Simulation summary

r2SCAN+U run on CsRb2PuBr6 (space group P21/c) finished: spontaneous magnetization = 0.14 T
r2SCAN run on rhombohedral YCo2Ga (space group R-3m, rhombohedral) finished: spontaneous magnetization = 0.52 T, spin polarization at the Fermi level = -22 %
r2SCAN+rVV10 run on monoclinic Eu3Al2As4 (space group C2/c, monoclinic) finished: spontaneous magnetization = 1.08 T, spin polarization at the Fermi level = 100 %
r2SCAN run on cubic V3Co3Ga2 (space group Pn-3m, cubic) finished: spontaneous magnetization = 0.32 T, spin polarization at the Fermi level = 23 %
r2SCAN+U run on monoclinic Ag4Cu2F9 (space group C2/c, monoclinic) finished: spontaneous magnetization = 0.17 T, spin polarization at the Fermi level = -100 %
r2SCAN run on tetragonal La2Ni3RhSn4 (space group P-4m2, tetragonal) finished: spontaneous magnetization = 0.046 T, spin polarization at the Fermi level = 1 %
r2SCAN run on orthorhombic MnNpSe3 (space group Cmcm, orthorhombic) finished: spontaneous magnetization = 0.81 T
r2SCAN+U run on orthorhombic Ni2Mn3O8 (space group Pmn21, orthorhombic) finished: spontaneous magnetization = 0.45 T
r2SCAN run on orthorhombic NiPt (space group Cmm2, orthorhombic) finished: spontaneous magnetization = 0.51 T, spin polarization at the Fermi level = -58 % [measured: NiPt (disordered, Fm-3m): saturation moment per atom 0.25 μB (disordered, vibrating sample magnetometer)]
r2SCAN run on monoclinic TlNp2F8 (space group C2/m, monoclinic) finished: spontaneous magnetization = 0.47 T, spin polarization at the Fermi level = 100 %
r2SCAN run on monoclinic Ni3RhZn (space group P21/m, monoclinic) finished: spontaneous magnetization = 0.47 T, spin polarization at the Fermi level = -52 %
r2SCAN run on ZrNbMn4 (space group R3m) finished: spontaneous magnetization = 0.57 T, spin polarization at the Fermi level = 26 %
r2SCAN+rVV10 run on monoclinic Rb2MnSc2Te6 (space group C2/m, monoclinic) finished: spontaneous magnetization = 0.093 T, spin polarization at the Fermi level = 75 %
r2SCAN run on orthorhombic MnNiZn (space group Imm2, orthorhombic) finished: spontaneous magnetization = 1.33 T, spin polarization at the Fermi level = -1 %
r2SCAN run on orthorhombic HfCoAl4 (space group Pmma, orthorhombic) finished: spontaneous magnetization = 0.064 T, spin polarization at the Fermi level = 6 %
r2SCAN run on tetragonal Ti2CrMn5B2 (space group P4/mbm, tetragonal) finished: spontaneous magnetization = 0.64 T, spin polarization at the Fermi level = -40 %
r2SCAN+rVV10 run on monoclinic SrAgMnTe3 (space group P21/m, monoclinic) finished: spontaneous magnetization = 0.28 T, spin polarization at the Fermi level = 92 %
r2SCAN run on CePd2P2 (space group I4/mmm) finished: spontaneous magnetization = 0.12 T, spin polarization at the Fermi level = 21 % [measured: saturation moment per atom 0.328 μB (ThCr2Si2-type tetragonal, single crystal, 2 K, SQUID magnetization)]
r2SCAN run on tetragonal TiMn4Al3 (space group P4/mmm, tetragonal) finished: spontaneous magnetization = 1.14 T, spin polarization at the Fermi level = -20 %
r2SCAN run on Zr3PdAl3Ge2 (space group P-62m) finished: spontaneous magnetization = 0.050 T, spin polarization at the Fermi level = 44 %
r2SCAN run on orthorhombic Ti3NbZn2 (space group Cmmm, orthorhombic) finished: spontaneous magnetization = 0.008 T, spin polarization at the Fermi level = 2 %
r2SCAN run on rhombohedral MoCrFe (space group R-3m, rhombohedral) finished: spontaneous magnetization = 0.41 T, spin polarization at the Fermi level = -21 %
r2SCAN+U run on trigonal KGaUBr6 (space group P-31c, trigonal) finished: spontaneous magnetization = 0.067 T
r2SCAN+U+rVV10 run on monoclinic CsCrH2F6 (space group C2/c, monoclinic) finished: spontaneous magnetization = 0.26 T
r2SCAN+U run on monoclinic RbCa2PuCl8 (space group P2/m, monoclinic) finished: spontaneous magnetization = 0.16 T
r2SCAN run on tetragonal Fe9ZnGe2 (space group I4/mmm, tetragonal) finished: spontaneous magnetization = 1.84 T, spin polarization at the Fermi level = -26 %
r2SCAN run on C15 CaNi2 finished: spontaneous magnetization = 0.10 T, spin polarization at the Fermi level = -16 %
r2SCAN run on Mg4CoSn (space group Immm) finished: spontaneous magnetization = 0.10 T, spin polarization at the Fermi level = 54 %
r2SCAN run on orthorhombic Ca6Rh2Au (space group Immm, orthorhombic) finished: spontaneous magnetization = 0.020 T, spin polarization at the Fermi level = 14 %
r2SCAN run on tetragonal Ni15Cu4Zn (space group P4/mmm, tetragonal) finished: spontaneous magnetization = 0.45 T, spin polarization at the Fermi level = -63 %
r2SCAN run on tetragonal NiPd9Zn2 (space group P4/mmm, tetragonal) finished: spontaneous magnetization = 0.16 T
r2SCAN run on Na3Cd2PdO6 (space group C2/m) finished: spontaneous magnetization = 0.080 T, spin polarization at the Fermi level = -99 %